DFT results

| formula | space group | case | method | remark | result | experiment |
|---|---|---|---|---|---|---|
| LaZn₂Al | Cmcm | - | r²SCAN | metallic, and in good metals electrons carry most of the heat | bulk/shear modulus ratio 1.48; speed of sound (longitudinal) 4.71 km/s; transverse sound velocity 2.81 km/s; average speed of sound 3.11 km/s; Θ_D 337 K; κ_L,min 0.76 W/(m K) | - |
| SrCaN₄ | C2 | ε_[010] = +1%, uniaxial | HSE06 | - | lowest zone-center optical phonon frequency (negative if imaginary) 128.8 cm-1 | - |
| LaYBiO₂ | I4mm | - | r²SCAN | - | free-carrier plasma frequency 4.44 eV; rms band velocity at the Fermi level 11.0 ×10⁵ m/s; electrical resistivity times electron MFP 27.4 ×10⁻¹⁶ Ω m²; ħω_p,min 0.22 eV; largest principal value of ω_p 5.44 eV; ρλ product along the best axis 18.3 ×10⁻¹⁶ Ω m² | - |
| Bi₈Ti₄O₂₁ | C2 | - | r²SCAN | - | energy above the hull (EAH) 5 meV/atom; atomisation energy per atom 4.95 eV atom⁻¹; density 8.29 g cm⁻³; spin-orbit-corrected formation energy per atom -1.902 eV atom⁻¹ | - |
| Rb₂VBr₅ | I4mm | ε_[001] = -2.4%, uniaxial | HSEsol | - | net magnetization 0.2 Bohr magnetons per atom | - |
| CH₃NdO₇S | P4₁ | - | HSE06 | 4f levels left out | calculated energy gap 6.4 eV | - |
| BaSr2Hf6N9 | P63/mmc | - | r²SCAN | - | minimum ħω_p over polarizations 4.46 eV; ratio of the second-largest to the largest principal plasma energy 1; solar-weighted absorptance of a planar surface 49 %; visible light transmittance of a film 10 nm thick 89 %; plasmonic figure of merit −ε′/ε″ at 633 nm 0.00; reflectivity at 633 nm 21 % | - |
| TiZrS₃Se | Cm | - | optPBE-vdW | - | cell volume per atom 23 Å^3/atom | - |
| RhPt5 | Cmmm | - | LDA | - | density of states within about 0.2 eV of the Fermi energy 1.868 states/eV per atom | - |
| NaAg₂AsCl₆ | R3 | - | r2SCAN+rVV10 | - | average Bader volume per Na atom 9.0 Å3; average Bader volume per Ag atom 20.8 Å3; average Bader volume per As atom 14.1 Å3; average Bader volume per Cl atom 28.4 Å3 | - |
| C₁₆H₂₄CoN₆O₁₂ | P1̄ | - | r2SCAN+rVV10 | - | H–O nearest-neighbor distance 0.98 Å; N–H nearest-neighbor distance 1.03 Å; H–C nearest-neighbor distance 1.08 Å; C–O nearest-neighbor distance 1.24 Å; N–C nearest-neighbor distance 1.32 Å; Co–O nearest-neighbor distance 2.06 Å | - |
| SrTc₂O₈ | R3̄ | - | r²SCAN | - | rms displacement of Sr along c at 298 K 0.127 Å; 298 K rms displacement ⟨u_⊥c²⟩^(1/2) of strontium atoms 0.112 Å; rms displacement of Tc along c at 298 K 0.123 Å; 298 K rms displacement ⟨u_⊥c²⟩^(1/2) of technetium atoms 0.115 Å; rms displacement of O along c at 298 K 0.166 Å; 298 K rms displacement ⟨u_⊥c²⟩^(1/2) of oxygen atoms 0.149 Å | - |
| LaNiSb | P63mc | - | r²SCAN | - | ΔE_f -1.0 eV atom⁻¹ | - |
| PbHfO3 | R3m | - | GGA-PBEsol | - | lowest zone-center optical phonon frequency (negative if imaginary) 71.97 cm-1 | - |
| CdNpI6 | P-31m | - | r2SCAN+rVV10 | - | V_zz(Cd) -1.44 ×10²¹ V/m²; EFG asymmetry (Cd) 0.02; V_zz(I) -23.6 ×10²¹ V/m²; EFG asymmetry (I) 0.75; magnitude of C_Q(I) 393 MHz; position of the highest-frequency peak in the iodine NQR spectrum 108 MHz | - |
| YZnSi | P6₃/mmc | - | r²SCAN | - | N_4d(E_F) of Y in states/(eV·Y atom) 0.98; N_3d(E_F) of Zn in states/(eV·Zn atom) 0.016; N_3p(E_F) of Si in states/(eV·Si atom) 0.12 | - |
| MgCoSnO₄ | Imma | - | r2SCAN+U shifted to the HSE06 gap | - | refractive index n_a at 589 nm 1.89; refractive index along the b axis at 589 nm 1.92; index of refraction along c at a wavelength of 589 nm 1.91 | - |
| ilmenite-type NaNbO₃ | - | - | r2SCAN+rVV10 | - | cell volume per atom 13 Å^3/atom | volume = 12.83 Å³/atom (diffraction) |
| C₁₄H₁₄IN₃O₂ | P1̄ | - | r2SCAN+rVV10 | - | m_h* (6° from a) 14 m_e | - |
| NaSbF₆ | Fm3̄m | (111) slab, terminated by a half layer of Na, with 3 F beneath, from the bulk band edges | HSE06 | - | E_vac − E_CBM 4.1 eV | - |
| Os₂O₅ | C2/m | - | RPA@r2SCAN | doubtful: it includes the strain energy of another functional's geometry | ΔE_f -0.8 eV atom⁻¹ | - |
| CsMo₂O₃(PO₄)₂ | P2₁/c | - | r2SCAN+U | - | valence-band separation E_v1 − E_v2 within the VBM spin channel 0.00 eV | - |
| TaNi₉Al₂ | P4/mmm | - | r²SCAN | - | DOS at E_F with SOC 0.46 per eV per atom; cohesive energy E_c including the spin-orbit interaction 5.07 eV atom⁻¹ | - |
| zinc blende GaAs | F4̄3m | Sn-H pair (Sn_Ga–Hᵢ) | r²SCAN | - | transition level (+2/0) above E_v 0.23 eV | - |